Computed values

According to PET-OMAD-S (machine-learned potential), Na3KI4 (Pm-3m) has a directionally averaged linear coefficient of thermal expansion (CTE) at 300 K of 42.22 ppm/°C, a Grüneisen coefficient at a temperature of 300 K of 1.567, a constant-pressure heat capacity at 300 K of 208.24 J/(mol K) and a S_298.15 of 417.12 J/(mol K).
At the PET-OMAD, anharmonic (SCPH), at 300 K (on a structure that the potential relaxed and DFT didn't) level, CaAg2HgCl6 (R-3) (temperature: 300) shows a MLIP-based SCPH volume V at T = 300 K of 25.03 Å^3/atom and a SCPH vibrational entropy S_vib at 300 K (MLIP) of 437 J/(mol K).
According to PET-OMAD-S (machine-learned potential), half-Heusler NiTiGe has a lowest q = 0 optical phonon frequency ν_opt (minus sign if imaginary) of 241.3 cm⁻¹, a directionally averaged linear coefficient of thermal expansion (CTE) at 300 K of 8.677 ppm/°C, a Grüneisen coefficient at a temperature of 300 K of 1.492, a constant-pressure heat capacity at 300 K of 68.67 J/(mol K) and a S_298.15 of 78.54 J/(mol K).
At the PET-OMAD-S (machine-learned potential) level, lonsdaleite Ge (at 1.5 GPa) shows a S_298.15 of 32.68 J/(mol K). Experimentally, Ge (phase not stated) at ambient pressure has a standard entropy of 7.432 cal/(mol K) (298 K, crystalline).
At the GGA-PBEsol level, Hg2Pt (P4/mmm) shows a lowest q = 0 optical phonon frequency ν_opt (minus sign if imaginary) of 51.69 cm⁻¹, a directionally averaged linear coefficient of thermal expansion (CTE) at 300 K of 9.925 ppm/°C, a linear thermal expansion coefficient perpendicular to the c axis at 300 K of 12.83 ppm/°C, a linear thermal expansion coefficient parallel to the c axis at 300 K of 4.119 ppm/°C, a Grüneisen coefficient at a temperature of 300 K of 1.633 and a constant-pressure heat capacity at 300 K of 75.21 J/(mol K).
At the r2SCAN, harmonic, at constant volume level, ZnSe shows a harmonic vibrational heat capacity at 298 K calculated with r2SCAN of 47.2 J/(mol K). When it is measured, the heat capacity is 49 J/(mol K) (sphalerite).
According to GGA-PBEsol, CsCl-type RuSi has a directionally averaged linear coefficient of thermal expansion (CTE) at 300 K of 7.995 ppm/°C, a Grüneisen coefficient at a temperature of 300 K of 2.254, a constant-pressure heat capacity at 300 K of 44.78 J/(mol K) and a S_298.15 of 47.00 J/(mol K).
According to PBEsol, harmonic, NaK3O2 (Ibam) (element: Na) has a top-to-bottom frequency ratio of the lowest-lying gap in the PBEsol phonon spectrum (1 when there is no gap) of 1, a ZPE (PBEsol) of 32.2 meV per atom, a vibrational contribution to the entropy at T = 298 K from DFT-PBEsol of 198.0 J/(mol K), an average Na vibrational frequency (PBEsol) of 158 cm⁻¹, a mean force constant of Na (PBEsol) of 39 N/m and a one-dimensional root mean square displacement of sodium atoms at 0 K (PBEsol) of 0.0761 Å.
According to GGA-PBEsol, Al2Ni (P-3m1) has a S_298.15 of 77.04 J/(mol K).
According to GGA-PBEsol, NiAs-type NiTe (P63/mmc) has a S_298.15 of 77.30 J/(mol K). Experimentally, it has a standard entropy of 19.13 cal/(mol K) (NiAs type, 298 K).
According to PBEsol, harmonic, CdPbOCl2 (C2/m) (element: Pb) has a top-to-bottom frequency ratio of the lowest-lying gap in the PBEsol phonon spectrum (1 when there is no gap) of 1.08, a ZPE (PBEsol) of 30.8 meV per atom, a vibrational contribution to the entropy at T = 298 K from DFT-PBEsol of 190.5 J/(mol K), a harmonic lattice specific heat at 298 K computed with the PBEsol functional of 116.0 J/(mol K), an average Pb vibrational frequency (PBEsol) of 78 cm⁻¹ and a one-dimensional root mean square displacement of lead atoms at 298 K (PBEsol) of 0.129 Å.
According to PBEsol, harmonic, at constant volume, Zr3Ge2 (P4/mbm) (element: Ge) has a harmonic lattice specific heat at 298 K computed with the PBEsol functional of 117.0 J/(mol K).
According to PET-OMAD-S (machine-learned potential), wurtzite ZnTe (P63mc) has a lowest q = 0 optical phonon frequency ν_opt (minus sign if imaginary) of 41.48 cm⁻¹, a directionally averaged linear coefficient of thermal expansion (CTE) at 300 K of 10.16 ppm/°C, a linear thermal expansion coefficient perpendicular to the c axis at 300 K of 9.591 ppm/°C, a linear thermal expansion coefficient parallel to the c axis at 300 K of 11.29 ppm/°C, a Grüneisen coefficient at a temperature of 300 K of 1.025 and a constant-pressure heat capacity at 300 K of 48.52 J/(mol K). Experiment gives ZnTe (F-43m) a linear thermal expansion coefficient of 8.33 10⁻⁶/K (298 K) and a heat capacity of 11.876 cal/(mol K) (298 K). Experiment gives ZnTe (zinc blende, F-43m) a linear thermal expansion coefficient of 8.36 10⁻⁶/K. Experiment gives ZnTe (zincblende, F-43m) a linear thermal expansion coefficient of 8.5 10⁻⁶/K (300 K) and a Grüneisen parameter of 0.07 (low-temperature limit, from thermal expansion).
According to PET-OMAD-S (machine-learned potential), TaAl3 (P4/mmm) has a lowest q = 0 optical phonon frequency ν_opt (minus sign if imaginary) of 76.23 cm⁻¹, a directionally averaged linear coefficient of thermal expansion (CTE) at 300 K of 16.57 ppm/°C, a Grüneisen coefficient at a temperature of 300 K of 2.301, a constant-pressure heat capacity at 300 K of 93.76 J/(mol K) and a S_298.15 of 110.28 J/(mol K). Experimentally, TaAl3 (I4/mmm) has a linear thermal expansion coefficient of 11.7 10⁻⁶/K.
According to PET-OMAD-S (machine-learned potential), CsCl-type RuZr has a directionally averaged linear coefficient of thermal expansion (CTE) at 300 K of 6.836 ppm/°C, a Grüneisen coefficient at a temperature of 300 K of 1.627, a constant-pressure heat capacity at 300 K of 47.48 J/(mol K) and a S_298.15 of 63.02 J/(mol K).
According to PBEsol, quasi-harmonic to first order, at constant pressure, with the electrons' part, if any, AuYLa (Pnma) has a heat capacity at constant pressure at 300 K by PBEsol of 77.1 J/(mol K).
According to r2SCAN, harmonic, Li9Zn2P2F7 (P4/nmm) has a ratio of the frequencies just above and just below the lowest phonon gap in r2SCAN (1 for a gapless spectrum) of 1, a phonon zero-point energy computed with the r2SCAN functional of 55.9 meV per atom and a lattice vibrational entropy (r2SCAN, T = 298 K) of 406 J/(mol K).
According to PET-OMAD-S (machine-learned potential), SnKSb (P63mc) has a S_298.15 of 141.75 J/(mol K).
According to PET-OMAD-S (machine-learned potential), Li8Se3S (Pm-3m) has a directionally averaged linear coefficient of thermal expansion (CTE) at 300 K of 28.89 ppm/°C, a Grüneisen coefficient at a temperature of 300 K of 1.398, a constant-pressure heat capacity at 300 K of 268.8 J/(mol K) and a S_298.15 of 290.9 J/(mol K).
According to GGA-PBEsol, rock-salt CsF (Fm-3m) has a directionally averaged linear coefficient of thermal expansion (CTE) at 300 K of 34.74 ppm/°C, a Grüneisen coefficient at a temperature of 300 K of 1.777, a constant-pressure heat capacity at 300 K of 51.32 J/(mol K) and a S_298.15 of 92.40 J/(mol K). Experiment gives CsF (Fm-3m) a linear thermal expansion coefficient of 32 10⁻⁶/K (298 K), a Grüneisen parameter of 1.49 (298.15 K, thermodynamic), a heat capacity of 51.1 J/(mol K) (298 K) and a standard entropy of 92.8 J/(mol K) (298 K).
At the PBEsol, quasi-harmonic to first order, at constant pressure, with the electrons' part, if any level, Ga3Mo2Ti3H (P63/mcm) shows a heat capacity at constant pressure at 300 K by PBEsol of 208.8 J/(mol K).
According to PBEsol, quasi-harmonic to first order, at constant pressure, with the electrons' part, if any, PtTi (Pnma) (remark: relaxed again to an a axis 11% shorter than its try's) has a heat capacity at constant pressure at 300 K by PBEsol of 48.6 J/(mol K).
According to PET-OMAD-S (machine-learned potential), wurtzite CdSe (P63mc) has a lowest q = 0 optical phonon frequency ν_opt (minus sign if imaginary) of 31.77 cm⁻¹, a directionally averaged linear coefficient of thermal expansion (CTE) at 300 K of 4.075 ppm/°C, a linear thermal expansion coefficient perpendicular to the c axis at 300 K of 3.274 ppm/°C, a linear thermal expansion coefficient parallel to the c axis at 300 K of 5.679 ppm/°C, a Grüneisen coefficient at a temperature of 300 K of 0.440 and a constant-pressure heat capacity at 300 K of 48.24 J/(mol K). When CdSe (P63mc) is measured, the linear thermal expansion coefficient is 3.8 10⁻⁶/K (300 K), the linear thermal expansion coefficient is 4.13 10⁻⁶/K (in the basal plane, 300 K, handbook value), the linear thermal expansion coefficient is 3 10⁻⁶/K (wurtzite, along c, 300 K) and the heat capacity is 49.4 J/(mol K) (298 K, experimental value quoted from handbooks).
According to PET-OMAD-S (machine-learned potential), Ge2C (I41/amd) has a lowest q = 0 optical phonon frequency ν_opt (minus sign if imaginary) of 112.4 cm⁻¹, a directionally averaged linear coefficient of thermal expansion (CTE) at 300 K of 5.206 ppm/°C, a Grüneisen coefficient at a temperature of 300 K of 0.843, a constant-pressure heat capacity at 300 K of 60.33 J/(mol K) and a S_298.15 of 68.13 J/(mol K).